We ran M06-2X on NaSe (space group R3m) and found that its calculated min. direct gap is 3.701 eV. We ran AK13 on C4HN5 (space group P21/c) (+1.5% uniaxial strain along [100]) and found that its calculated min. direct gap is 4.336 eV. We ran DFT (PBEsol) on Pb3Cd2S3Se2 (space group #44) and found that its calculated min. direct gap is 0.912 eV. We ran DD-r²SCANH on C14H14Cl2HgN2O (space group P-1) (at 3 GPa) and found that its calculated min. direct gap is 4.034 eV. When Se7O6F30 (space group #148) is calculated with DD-r²SCANH, the calculated min. direct gap is 6.685 eV. When bulk Ga0.2In0.8P (alloy, F-43m) is measured, the band gap is 1.54 eV (single crystal, 300 K, direct, absorption). We ran vdW-DF2 on the (100) GaIn4P5 surface (space group #119) (d_slab = 4.1 Å) and found that its calculated min. direct gap is 1.359 eV. When ZrMo2O8 (space group C2/m) (+1.12% shear strain between [100] and [010]) is calculated with HSE06+D3(BJ), the calculated min. direct gap is 4.760 eV, the strain energy E_s is 0.256 meV atom⁻¹ and the τ_shear is 0.472 GPa. When the (11-20) TiLu2MgO6 surface (space group #148) (d_slab = 8.1 Å) is calculated with r²SCAN+rVV10, the calculated min. direct gap is 3.627 eV. When lanthanum indate (LaInO3) (space group #194) (at a pressure of 4 GPa) is calculated with PBEsol0, the calculated min. direct gap is 4.703 eV. When CuKF2 (space group #166) is calculated with HSE06 hybrid DFT, the calculated min. direct gap is 4.901 eV. When a (11-20) film of MgTi3O6 (about 8 Å thick (on the ordered crystal's own axes), with Se for the outermost O) is calculated with HSE06 hybrid DFT, the calculated min. direct gap is 0.885 eV. When the (010) AlIn4P2As3 surface (space group #8) (d_slab = 8.4 Å) is calculated with HISS, the calculated min. direct gap is 2.116 eV. We ran HSE06 hybrid DFT on PdSeBr (space group #12) and found that its calculated min. direct gap is 2.006 eV. Experiment gives CsI (Pm-3m) a band gap of 6.2 eV. We ran DFT (PBEsol) on cesium iodide (CsI) (space group #194) and found that its calculated min. direct gap is 3.812 eV. We ran GLLB-SC on 2H-CuAlO2 (space group P63/mmc) (-1.5% uniaxial strain along [1-100]) and found that its calculated min. direct gap is 4.188 eV. We ran DFT (PBEsol) on iridium diarsenide (IrAs2) (space group #14) (at the lattice parameters of CoAs2) and found that its calculated min. direct gap is 1.230 eV.